First-principles data

Sc₃CuZn₃Si₂ (space group P31m)
functional: PBEsol
N(E) within ~0.4 eV of EF: 0.316 states/eV per atom

BeB₂O₄ (space group P1̄)
functional: r2SCAN
shear modulus G: 167 GPa
Young's modulus E: 414 GPa

LaAmO4 (space group R-3m)
functional: r2SCAN
DOS(EF) (with SOC): 0.37 per eV per atom

CaSmGa (space group P6₃/mmc), (112̄4) surface
functional: r2SCAN
Ead (intact NH₃, r2SCAN): -0.88 eV

V6O13 (space group C2/m)
functional: PBE+D3
average volume per atom: 11.4 Å³ per atom
expt.: volume = 11.49 Å³/atom (diffraction)

BiMnSe2Br (space group Pnma)
functional: r²SCAN+rVV10
Bi-projected mean phonon frequency: 76 cm⁻¹
Mn-projected mean phonon frequency: 131 cm⁻¹
Se-projected mean phonon frequency: 139 cm⁻¹
Br-projected mean phonon frequency: 96 cm⁻¹

LaScAg₂Cd₂P₄ (space group P3m1), 2 + 2 superlattice
functional: PBEsol
average volume per atom: 20.2 Å³ per atom

K₂Ti₂F₄BrCl₃ (space group I4mm)
functional: SevenNet-0 (machine-learned potential)
incompressibility: 42 GPa

Y₁₀Bi₃Sb₃ (space group P6̄2m)
functional: r²SCAN+rVV10
remark: metallic, and in good metals electrons carry most of the heat
B/G: 1.72
longitudinal wave speed cL: 4.17 km/s
transverse speed of sound: 2.38 km/s
average sound speed v_avg: 2.65 km/s
T_Debye: 260 K
κL,min: 0.54 W/(m K)

Rb₂CaHgF₆ (space group R3)
functional: r2SCAN
stabilization energy due to electron self-trapping: 1.49 eV
energy of the self-trapped electron level below the conduction band edge: 3.57 eV
small electron polaron binding energy on a metal or metalloid site: 1.49 eV

VW4Cr5 (space group P4/mmm)
functional: r2SCAN
Bader partial charge averaged over V sites: 0.60 e
Bader partial charge averaged over W sites: -0.30 e
Bader partial charge averaged over Cr sites: 0.12 e

double perovskite LiBa₂ReO₆ (space group Fm3̄m), holes
functional: HSE06 with spin–orbit coupling
Seebeck coefficient S at T = 900 K and doping concentration 1e+18 cm⁻³: 872 μV/K
Seebeck coefficient S at T = 900 K and doping concentration 1e+19 cm⁻³: 674 μV/K
Seebeck coefficient S at T = 900 K and doping concentration 1e+20 cm⁻³: 476 μV/K
Seebeck coefficient S at T = 900 K and doping concentration 1e+21 cm⁻³: 277 μV/K

Fm-3m Al(111) on P6222 NbGe2(0001)
functional: r²SCAN+rVV10
W_sep: 2.91 J/m^2
shortest nearest-neighbour distance across the interface: 2.72 Å
work function difference (Al minus NbGe₂): -0.145 eV

hexagonal WC (space group P-6m2), neutral W vacancy, W-rich
functional: r2SCAN
unrelaxed formation energy E_f: 7.39 eV
ΔM_net: 0.0 μB

Ag3Au3In (space group R3)
functional: r2SCAN
ρ: 13.58 g/cc
E_compound − E_competing phases: 19 meV/atom
density of states at the Fermi level: 0.29 per eV per atom

Nb₅Mo (space group Cmmm)
functional: PET-OMat-S (machine-learned potential)
min. optical phonon freq. at Γ (imag. as negative): 111.7 cm⁻¹